Task: estimate the r2SCAN result for Ir₂NaAs₂ (I4/mmm, tetragonal).
Answer: calculated band gap 0.00 eV

Task: estimate the r2SCAN result for NiP2 (Pnma).
Answer: calculated band gap 0.00 eV
In experiments on NiP2 (C2/c), the band gap is 0.73 eV (optical absorption edge at room temperature).